r2SCAN with HSE06 band edges run on crystalline Ru3Pt/a-Al2O3 stack, interfacial oxygen 4.5 nm⁻² (remark: a learned potential made the glass; doubtful) finished: φ_Bp = 2.737 eV
HSE06 + spin-orbit coupling run on junction between MgSeTe (62.5% Te) and ZnTe, pseudomorphic on ZnTe(001) finished: conduction band offset (ZnTe relative to MgSe0.375Te0.625) = 0.028 eV, calculated E_g(MgSe0.375Te0.625) = 2.728 eV, calculated E_g(ZnTe) = 1.989 eV
HSE06 run on MgS2Zn (Pmc21, No. 26), S self-interstitial finished: double donor level (1+/2+) above E_v = 0.33 eV, double donor level (1+/2+) below E_c = 3.55 eV, donor level (0/1+) above E_v = 0.47 eV, donor level (0/1+) below E_c = 3.41 eV, transition level (2−/0) above E_v = 3.06 eV, transition level (2−/0) below E_c = 0.83 eV
LDA run on Ag3Co3W2 (Amm2, No. 38) finished: DOS near E_F (about ±0.2 eV) = 1.024 states/eV per atom
rev-vdW-DF2 run on S (P42/mnm, No. 136) (remark: doubtful: the k-mesh, or the interpolation on it, may be too coarse) finished: cell volume per atom = 23 Å³/atom; vs observed: S (Fddd): volume 26.15 Å³/atom (293 K, diffraction)
r2SCAN+rVV10 run on C24H30O18P6Tb2 (P-1, No. 2) finished: elastic constant C24 = -1.5 GPa, elastic constant C25 = 2.5 GPa, elastic constant C26 = 3.8 GPa, elastic constant C34 = -12.5 GPa, elastic constant C35 = -6.8 GPa, elastic constant C36 = -0.8 GPa
HSE06 run on GaAl2P3 (Cc) finished: calculated bandgap energy = 2.3 eV
r²SCAN run on Ir2MnRuV2 (I4mm, No. 107) (remark: doubtful: it relaxed to a cell whose proportions differ from the given one's by over 8%) finished: incompressibility = 239 GPa
r2SCAN+rVV10 run on Zn(0001)/TlBiTe2(0001) stack (remark: this method failed a lab check: work of separation) finished: separation work = 0.37 J/m²
r2SCAN+U run on NiO8V3 (P1, No. 1) finished: cell volume per atom = 11 Å³/atom
r²SCAN run on BrNbS (F-43m, No. 216) finished: electron effective mass for density of states calculations = 3.8 m₀, conduction-band effective DOS at 300 K = 1.8e+20 per cm³, spacing of the two lowest conduction bands in the spin channel of the CBM = 0.17 eV, energy distance to the bottom of the conduction band of opposite spin = 0.22 eV, hole effective mass m_p* = 8.6 m₀, DOS effective mass m*_DOS (holes) = 10 m₀
HSE06 run on Ba3PdBi2 (Pnma) finished: calculated bandgap energy = 0.6 eV